{"formula": "Sn2Ge3Te5", "sg": "Immm", "xc": "GGA-PBEsol", "V/N [Å³/atom]": 28}
{"formula": "Ca2Pt2In", "sg": "Immm", "xc": "r2SCAN meta-GGA", "enthalpy of formation [eV atom⁻¹]": -1.0}
{"formula": "Ba3Lu4O9", "sg": "R32", "xc": "r2SCAN meta-GGA", "∂Eg/∂p [meV/GPa]": 10.5, "calculated dE_g/d ln V [eV]": -1.24, "calculated direct-gap volume deformation potential aV [eV]": -1.24, "K [GPa]": 118}
{"formula": "BaCuSi2P3", "sg": "P2_1/m", "xc": "r2SCAN meta-GGA", "nearest-neighbour Si–P distance [Å]": 2.25, "nearest-neighbour Cu–P distance [Å]": 2.31, "nearest-neighbour Ba–P distance [Å]": 3.25}
{"formula": "Ba2IrO5", "sg": "Pnma", "xc": "r2SCAN meta-GGA", "mean atoms-in-molecules (AIM) charge on Ba [e]": 1.61, "mean atoms-in-molecules (AIM) charge on Ir [e]": 2.23, "mean atoms-in-molecules (AIM) charge on O [e]": -1.09}
{"formula": "BaAc2Mn2O7", "sg": "I4/mmm", "xc": "r2SCAN+U", "local magnetic moment on Mn [μ_B]": 3.52}
{"formula": "ZrAuGa", "sg": "P-6m2", "xc": "r2SCAN meta-GGA", "ωp (E ∥ a) [eV]": 2.4, "c-axis plasma frequency [eV]": 1.9}
{"formula": "BaIr2BAs", "sg": "I4mm", "case": "+3.6% shear strain between [110] and [001]", "xc": "PET-OMAD-S (machine-learned potential)", "energy relative to the unstrained structure [meV/atom]": 3.175, "shear stress τ [GPa]": 1.506}
{"formula": "BiPtAlO6", "sg": "P-31c", "case": "at 300 K", "xc": "r2SCAN meta-GGA", "lattice component of thermal conductivity (κl) [W/m-K]": 19, "lattice thermal conductivity without isotope scattering [W/m-K]": 19, "lattice thermal conductivity at a grain size of 100 nm [W/m-K]": 9.6, "lattice component of thermal diffusivity [mm²/s]": 7.1, "CV [MJ/(m³ K)]": 2.73, "specific-heat-weighted anharmonic phonon linewidth in percent of frequency": 0.86}
{"formula": "PbCl2-type SnCl2", "xc": "HSE06 hybrid DFT", "calculated band gap Eg [eV]": 3.9, "experimental value": "band gap 3.9 eV (300 K, diffuse reflectance)"}
{"formula": "NdRuSi", "sg": "P4/nmm", "xc": "r2SCAN meta-GGA", "DOS at EF [per eV per atom]": 0.69}
{"formula": "K3MgCl5", "sg": "I4/mcm", "xc": "r2SCAN+rVV10", "electron effective mass for density of states calculations [m0]": 0.43, "Nc at 300 K [per cm³]": 7.1e+18, "spacing of the two lowest CBs [eV]": 1.75, "hole effective mass mh* [m0]": 4.3, "density-of-states mass md* for holes [m0]": 3.4, "effective density of states in the valence band at 300 K [per cm³]": 1.6e+20}
{"formula": "FeCoB(110)", "sg": "Ima2", "xc": "r2SCAN meta-GGA", "surface formation energy [J/m^2]": 2.8}
{"formula": "Ba2IrCuAl4(100)", "sg": "Amm2", "case": "outermost layer a half layer of BaCu, subsurface Al", "xc": "r2SCAN meta-GGA", "isotropic surface stress f (tensile positive) [N/m]": -0.2}
{"formula": "K2MgO2", "sg": "Ibam", "xc": "r2SCAN meta-GGA", "enthalpy of formation [eV atom⁻¹]": -1.9}
{"formula": "Zn3BeAlAsS4", "sg": "P2_1", "xc": "r2SCAN meta-GGA", "bulk modulus B [GPa]": 78}
{"formula": "beta-TaON", "case": "nitrogen self-interstitial (N_i), in the growth that favours it most", "xc": "r2SCAN with HSE06 band edges", "remark": "further charges may be stable", "formation energy (EF = Eg/2) [eV]": 5.11}
{"formula": "Ga2Te5", "sg": "Cmc2_1", "case": "hydrogen interstitial defect (H_i)", "xc": "r2SCAN+rVV10 with HSE06 band edges", "trap level Et − Ev (+1/-1) [eV]": 0.55, "trap depth Ec − Et (+1/-1) [eV]": 0.69}
{"formula": "AcSbO2Se", "sg": "Cmcm", "xc": "r2SCAN meta-GGA", "main component Vzz of the EFG tensor at Ac [×10²¹ V/m²]": 9.05, "EFG asymmetry (Ac)": 0.17, "main component Vzz of the EFG tensor at Sb [×10²¹ V/m²]": -23.8, "EFG asymmetry (Sb)": 0.16, "size of the Sb NMR quadrupolar coupling CQ [MHz]": 312, "highest Sb NQR frequency [MHz]": 93.2}
{"formula": "o-HfO2", "sg": "Pca2_1", "case": "hafnium-site lanthanum (La_Hf)", "xc": "HSE06 hybrid DFT", "remark": "the host may rearrange around La_Hf(+1); the host may rearrange around La_Hf(+2)", "trap level Et − Ev (+2/+1) [eV]": 0.38, "trap depth Ec − Et (+2/+1) [eV]": 5.70}
{"formula": "Ho2Au2In", "sg": "P4/mbm", "xc": "r2SCAN meta-GGA", "abs. cross section per particle volume (small sphere in water, 400–700 nm) [μm²/μm³]": 20, "abs. cross section per particle volume (small sphere in water, 700–1350 nm) [μm²/μm³]": 4.3}
{"formula": "largely disordered BeMo/amorphous HfO2 stack, with 4.5 interfacial O atoms per nm²", "xc": "r2SCAN with HSE06 band edges", "remark": "a learned potential made the glass; doubtful", "p-type barrier height [eV]": 3.926}
{"formula": "BaZn2AlSn", "sg": "I4mm", "xc": "vdW-DF-cx", "enthalpy of formation [eV atom⁻¹]": -0.4}
{"formula": "CaPt2Au10", "sg": "Fmmm", "xc": "r2SCAN meta-GGA", "reflectivity at 450 nm [%]": 51, "reflectivity at 550 nm [%]": 57, "reflectivity at 633 nm [%]": 60, "reflectivity at 650 nm [%]": 61}
{"formula": "Fe4Al3Si", "sg": "P4/mmm", "xc": "r2SCAN meta-GGA", "bare plasma frequency ωpl [eV]": 2.85, "root-mean-square Fermi velocity [×10⁵ m/s]": 3.17, "ρ0 × λ [×10⁻¹⁶ Ω m²]": 20.8, "smallest principal plasma frequency [eV]": 1.70, "plasma frequency along the direction where it is highest [eV]": 3.28, "ρλ along the most favorable axis [×10⁻¹⁶ Ω m²]": 15.4}
{"formula": "barium zirconium tellurium oxide glass (Ba0.34Zr0.08Te0.58O1.66)", "xc": "r2SCAN+rVV10", "remark": "a learned potential made the glass; this method failed its lab check; its conductivities tend to be low", "Allen–Feldman thermal conductivity κAF at T = 600 K [W/m-K]": 0.436}
{"formula": "ilmenite TiSnO3", "xc": "r2SCAN+rVV10", "C15 [GPa]": -5.3}
{"formula": "LiGdCl4", "sg": "I4_1/a", "xc": "r2SCAN meta-GGA", "Curie temperature [K]": 1.7, "mean-field estimate of the ordering temperature [K]": 2.6, "TCW [K]": 2.6, "spin-wave bandwidth [meV]": 0.37, "spin wave stiffness D [meV Å²]": 0.70, "exchange stiffness [pJ/m]": 0.01}
{"formula": "LaNbVSi2C", "sg": "P4/mmm", "case": "1 + 1 superlattice", "xc": "GGA-PBEsol", "V/N [Å³/atom]": 16}
{"formula": "SrLaGaO4", "sg": "I4mm", "case": "Y on Sr's site, in the growth that favours it most", "xc": "r2SCAN with HSE06 band edges", "remark": "further charges may be stable", "formation energy (EF = Eg/2) [eV]": -0.23}
{"formula": "SrSmCdPSe2", "sg": "Pnma", "case": "no spin", "xc": "r2SCAN+rVV10", "mass per unit volume [g cm⁻³]": 5.71}
{"formula": "SrWON2", "sg": "Pca2_1", "case": "at 600 K", "xc": "r2SCAN meta-GGA", "lattice component of thermal conductivity (κl) [W/m-K]": 3.3, "lattice thermal conductivity without isotope scattering [W/m-K]": 3.3, "lattice thermal conductivity at a grain size of 100 nm [W/m-K]": 2.9, "lattice component of thermal diffusivity [mm²/s]": 1.1, "CV [MJ/(m³ K)]": 2.93, "specific-heat-weighted anharmonic phonon linewidth in percent of frequency": 3.6}